Crystal, Space group, Case, expt., Theory, Remark, Result
AgMgGaTe3, Cm, absolute temperature 300 K, -, r2SCAN+rVV10, -, a-axis lattice thermal conductivity 1.7 W m-1 K-1; lattice thermal conductivity along the b axis 2.5 W m-1 K-1; lattice thermal conductivity along the c axis 1.7 W m-1 K-1
Fe2CoGe, F-43m, "Ni substituting for Co, 1 in 8", -, vdW-DF2, doubtful: it includes the strain energy of another functional's geometry, substitution energy E_sub 0.17 eV
Ag16Hg8Ge7WS32, P1, -, -, r2SCAN, -, ΔE_f -0.29 eV atom⁻¹
Li2MnVSe4, P2/m, -, -, HSE06, -, calculated band gap in one spin channel 2.00 eV
PtCuZn, Imm2, -, -, r2SCAN, -, zz component of the Cu electric-field-gradient tensor in its principal axis system 1.49 ×10²¹ V/m²; η_Q(Cu) 0.75; size of the Cu NMR quadrupolar coupling C_Q 7.91 MHz; highest nuclear quadrupole resonance frequency of copper 4.31 MHz; zz component of the Zn electric-field-gradient tensor in its principal axis system 3.12 ×10²¹ V/m²; η_Q(Zn) 0.06
OsOF3, Cmcm, -, -, r2SCAN+rVV10, -, volume per atom 11.6 Å3/atom
Ta6NiRu5, Immm, -, -, r2SCAN, -, imaginary part of the interband dielectric function at 0.5 eV 122; imaginary part of the interband dielectric function at 0.75 eV 52; imaginary part of the interband dielectric function at 1 eV 30; imaginary part of the interband dielectric function at 1.25 eV 22; imaginary part of the interband dielectric function at 1.5 eV 20; imaginary part of the interband dielectric function at 2 eV 23
2H-WS2, P63/mmc, Fe(W), -, r2SCAN+rVV10 with HSE06 band edges, -, (0/+1) donor level above the valence band 0.21 eV; donor ionization energy (0/+1) 1.37 eV; acceptor ionization energy (-1/0) 0.56 eV; (-1/0) acceptor level below the conduction band 1.01 eV; (-2/-1) double acceptor level above the valence band 1.34 eV; (-2/-1) double acceptor level below the conduction band 0.23 eV
Ge5Si3, R3m, -, -, MACE-MPA-0 (machine-learned potential), without LO-TO splitting, ω_max(Γ) 339 cm⁻¹
CsCe2CuTe4, Cmcm, -, -, r2SCAN+rVV10, -, magnetic moment per atom 0.00 μB per atom
CuTaN2, P4/mmm, -, "CuTaN2 (R-3m): volume = 12.38 Å³/atom (293 K, diffraction)", rMS-RPBEl, -, volume per atom 10.1 Å3/atom
BaSrAs4, Pm, at 300 K, -, r2SCAN+rVV10, -, phonon frequency below which 50% of the heat is carried for a grain size of 100 nm 56 cm⁻¹; phonon frequency below which 90% of the heat is carried for a grain size of 100 nm 109 cm⁻¹